DFT results

- ScInGaN3 [P3m1, no. 156]: r²SCAN+rVV10 calculated smallest direct gap 2.301 eV
- GeSi4 [C2/m], (100) surface, 16.9 Å film, hydrogen-capped: HSE06@PBE calculated smallest direct gap 1.554 eV
- gamma-copper(I) bromide, P = 0.5 GPa: DFT (r2SCAN) calculated smallest direct gap 0.872 eV [lab value: CuBr (zinc blende, F-43m) at ambient pressure: band gap 3.05 eV (298 K)]
- aluminum arsenide, (111) biaxial strain, ε = +1.6%: HSE03 calculated smallest direct gap 2.308 eV [lab value: unstrained AlAs (F-43m): smallest direct gap 3.13 eV (Gamma-Gamma)]
- mercuric fluoride [Fm-3m, no. 225], keeping the CdF2 lattice: HSE06@PBE calculated smallest direct gap 2.951 eV
- InGaAs2 [P3m1, no. 156], (11-20) surface plane, 4.1 Å thick: DFT (r2SCAN) calculated smallest direct gap 2.090 eV [lab value: bulk Ga0.5In0.5As (alloy, F-43m): band gap 0.75 eV]
- Ga2AlN3 [I-4m2], -0.5% biaxial strain in the (001) plane: rVV10 calculated smallest direct gap 2.402 eV [lab value: Ga2AlN3 (alloy, P63mc): band gap 4.09 eV (film, photoluminescence peak)]
- ilmenite-type sodium bismuthate: hybrid DFT (HSE06) calculated smallest direct gap 2.736 eV